DFT results

Lu2GeO5 in No. 15
functional: DFT-HSE06
calculated band gap: 5.49 eV

rock-salt NaCl in Fm-3m
functional: HSE06@PBE
calculated band gap: 6.46 eV
measured: band gap = 8.5 eV (rock-salt, approximate)

TlCu2Se2 in No. 139
functional: DFT (LDA)
formation energy: -0.22 eV per atom
measured: formation enthalpy = -118.6 kJ/mol (298 K, EMF of cells with a Cu+ solid electrolyte)

Li-doped CuI (10^19.5 cm⁻³) grown at 350 °C with an anion share of 0.6
functional: VASP (PBEsol with hybrid band edges)
log10 of the holes per cm³: 18.92
acceptor level: 0.150 eV

ordered Cd0.5Zn0.5Se in No. 115, -3% [001] uniaxial strain
functional: PBE+D3(BJ)
calculated smallest direct gap: 0.882 eV
measured: unstrained Cd0.5Zn0.5Se (alloy, F-43m): band gap = 2.1 eV (experimental value quoted from Adachi's 2009 compilation)

LiSr2SiO4F in No. 11
functional: DFT-r2SCAN
density: 4.30 g/cm³
energy above competing phases: 5 meV/atom
cohesive energy: 5.72 eV/atom

Sc4InAl2GaN8 in No. 10, +2% [010] uniaxial strain
functional: DFT (LDA)
calculated smallest direct gap: 0.721 eV

C15 ZrV2 in No. 227
functional: PET-MAD-S 1.6 (machine-learned potential)
shear modulus (Hill average): 29.88 GPa
Young's modulus (Hill average): 81.99 GPa
elastic constant C11: 166.7 GPa
elastic constant C12: 76.88 GPa
elastic constant C44: 22.62 GPa
Poisson's ratio (Hill average): 0.372
measured: Young's modulus = 54.5 GPa (resonant ultrasound spectroscopy)

orthorhombic CaCl2 in Pnnm
functional: DFT-r2SCAN
density: 2.19 g/cm³
energy above competing phases: -252 meV/atom
cohesive energy: 4.30 eV/atom
measured: density = 2.15 g/cm³ (given as specific gravity), cohesive energy = 290.7 kcal/mol

LiAuSn in No. 194
functional: DFT-PBEsol
lowest optical phonon at the zone centre (negative if imaginary): 31.16 cm⁻¹

ordered Al0.75Ga0.25As in No. 215
functional: DFT-HSE06
remark: doubtful: it includes the strain energy of another functional's geometry
energy of mixing from GaAs and AlAs in the F-43m structure: 1.957 meV/atom

LiZnPS4 in I-4, start: HSE06
functional: G₀W₀@HSE06 (with r²SCAN's spin-orbit coupling added)
least direct gap by G0W0 from HSE06 with spin-orbit coupling: 5.27 eV
excess of the least direct gap over the band gap by G0W0 from HSE06 with spin-orbit coupling: 0.43 eV

tetragonal HfH2
functional: PET-OMAD-S (machine-learned potential)
elastic constant C44: 37.90 GPa
Poisson's ratio (Hill average): 0.407
longitudinal speed of sound in a polycrystal: 4.076 km/s
transverse speed of sound in a polycrystal: 1.615 km/s
elastic Debye temperature: 267.1 K

layered LiCoO2 in No. 166
functional: DFT-PBEsol
lattice constant a: 2.815 Å
lattice constant c: 13.80 Å
density: 5.148 g/cm³
mean distance to the nearest neighbour: 1.951 Å
measured: a = 2.816, c = 14.08 Å (powder X-ray diffraction), density = 5.16 g/cm³ (α-NaFeO2 type)

PdNiGeSi (1 0 0) in No. 31, 8.4 Å thick film
functional: DFT-PBE
surface energy: 1.28 J/m²

NSF in P1
functional: r²SCAN+rVV10
net magnetic moment: 0.00 μB per atom